Simulation summary

- auricupride (Cu3Au): r2SCAN+D4 heat of formation 0.0 eV/atom; vs measured: formation enthalpy = -29 kJ/mol (320 K)
- rhombohedral LaPdAuZn (space group R3m): LDA heat of formation -0.7 eV/atom
- WMoB4 (space group P-6m2), no spin: r²SCAN heat of formation -0.4 eV/atom
- tetragonal CeYZn2As2O2 (space group P4mm): r²SCAN heat of formation -2.0 eV/atom
- tetragonal HfSnGeO6 (space group P4_2nm), non-spin-polarized: r2SCAN+U+rVV10 heat of formation -2.5 eV/atom
- monoclinic Sc2Pt3Al9 (space group C2/c): r²SCAN heat of formation -0.9 eV/atom
- orthorhombic Sr3Pd6Sb5 (space group Pmmn): r²SCAN heat of formation -0.8 eV/atom
- FeCo2 (space group P-1): r²SCAN heat of formation -0.1 eV/atom
- monoclinic In8Bi3P5 (space group C2): GGA-PBEsol heat of formation 0.0 eV/atom
- Nd3Te4 (space group I-43d): GGA-PBE heat of formation -1.4 eV/atom
- trigonal CaMg5Sb4 (space group P-3m1): r²SCAN heat of formation -0.7 eV/atom
- cubic carnegieite NaAlSiO4: r2SCAN+rVV10 heat of formation -3.0 eV/atom; vs measured: NaAlSiO4 (nepheline, P63): formation enthalpy = -497 kcal/mol (298 K)
- monoclinic SnTeS4 (space group P2/m): r2SCAN+rVV10 heat of formation -0.2 eV/atom
- trigonal CsK2Cl3 (space group P-3m1): HSE06 heat of formation -2.1 eV/atom
- tetragonal Cd2SnGeP4 (space group I-4): HSE06 (remark: doubtful: it includes the strain energy of another functional's geometry) heat of formation -0.2 eV/atom
- orthorhombic HfZr8Os3B12 (space group Pmm2): r²SCAN heat of formation -0.9 eV/atom
- V2P3O10 (space group P21/m): r2SCAN+U heat of formation -2.5 eV/atom
- tetragonal Cu8Ru (space group I4/mmm): r2SCAN+SOC heat of formation 0.1 eV/atom
- orthorhombic La3LuNi4Sn2 (space group Amm2): PET-OMat-S (machine-learned potential) heat of formation -0.5 eV/atom
- tetragonal MgRh4Al3 (space group P4/mmm): r²SCAN heat of formation -1.1 eV/atom
- Ba2Pd12As7 (space group P-3): r²SCAN heat of formation -0.6 eV/atom
- rhombohedral CaMgO2 (calcium magnesium oxide) (space group R-3m): r2SCAN+U heat of formation -3.1 eV/atom
- orthorhombic Cs4Ge(P2Se6)2 (space group Pca2_1): rVV10 heat of formation -0.6 eV/atom
- orthorhombic Y2Pt (space group Pnma): r²SCAN heat of formation -1.0 eV/atom
- C8H12B2N4O5 (space group P21212): r2SCAN+rVV10 heat of formation -0.6 eV/atom
- Sn11SiO24 (space group Cmmm): HSE06 heat of formation -1.7 eV/atom
- monoclinic C8H7Cl4N2O2 (space group P2_1/m): r2SCAN+rVV10 heat of formation -0.3 eV/atom
- trigonal In3AlN3Sb (space group P3m1): rev-vdW-DF2 heat of formation -0.2 eV/atom
- monoclinic Ag2TeO4 (silver tellurate) (space group C2/c): r²SCAN heat of formation -0.7 eV/atom
- tetragonal Mg2GeSe4 (space group I-42m): LDA heat of formation -0.8 eV/atom
- hexagonal Hf2Mn3Ga (space group P6_3/mmc): r²SCAN heat of formation -0.3 eV/atom
- rhombohedral Sc3Te4 (space group R3m): r2SCAN+rVV10 heat of formation -1.4 eV/atom